## LiMgAg3 intermetallic (P21/m, No. 11)
r²SCAN results
total magnetic moment per atom: 0.00 μB/atom

## SrCdO2 (strontium cadmium oxide) (P4/mmm, No. 123)
MACE-MPA-0 (machine-learned potential) results
isotropic shear modulus μ (Hill approximation): 57.08 GPa
Young's modulus (Voigt–Reuss–Hill average): 143.5 GPa
C11: 169.9 GPa
C12: 66.29 GPa
C13: 57.39 GPa
C33: 183.8 GPa

## Ge7Si9 (Pm)
r2SCAN with spin–orbit coupling results
remark: The undoped crystal's own electrons and holes change the coefficient by 10 μV/K or more up to 10¹⁸ per cm³ at 600 K and up to 10¹⁹ at 900 K, and the second set's often at heavier doping and lower temperature too. Those values hang on the gap, and on giving electrons and holes the same relaxation time. r2SCAN usually makes a gap too narrow. HSE06 gives these bands a gap of 0.95 eV
Seebeck coefficient along the most conductive principal axis at room temperature without doping: 281 uV/K
Seebeck coefficient along the most conductive principal axis at 600 K without doping: 101 uV/K
Seebeck coefficient along the most conductive principal axis at 900 K without doping: 58 uV/K
Seebeck coeff. (intrinsic, 2nd most conductive direction, 300 K): -207 uV/K
Seebeck coeff. (intrinsic, 2nd most conductive direction, 600 K): -54 uV/K
Seebeck coeff. (intrinsic, 2nd most conductive direction, 900 K): -13 uV/K

## Pd3Ag2Sn intermetallic (Cmmm, No. 65)
r²SCAN results
L* value: 80
a* value: -1
color parameter b*: 3
C*: 3

## B2 yttrium phosphide
r²SCAN results
mean atomic volume: 21.0 Å³/atom
expt.: YP (Fm-3m): volume = 22.57 Å³/atom (diffraction)

## Zr6MoRu5 (Cmmm)
r²SCAN results
modulus of rigidity: 84.3 GPa
elastic modulus (E): 220 GPa
negative ratio of transverse to axial strain: 0.30
D_calc: 9.10 g/cm3
bulk modulus under hydrostatic loading: 186 GPa
universal anisotropy index A^U: 0.59

## PRhSb (P21/c, No. 14), conduction-band electrons
r2SCAN with spin–orbit coupling results
remark: The undoped crystal's own electrons and holes change the coefficient by 10 μV/K or more up to 10¹⁹ per cm³ at 600 K and up to 10²⁰ at 900 K, and the second set's often at heavier doping and lower temperature too. Those values, of which some even have their sign reversed, hang on the gap, and on giving electrons and holes the same relaxation time. r2SCAN usually makes a gap too narrow. HSE06 gives these bands a gap of 0.71 eV
peak thermoelectric power factor per relaxation time at room temperature for a thermopower magnitude of 100 μV/K or more: 24 ×10¹⁰ W/(m K² s)

## Ac4Be3O9 (actinium beryllium oxide) (Aem2, No. 39)
r²SCAN results
decomposition energy (negative if stable): 29 meV per atom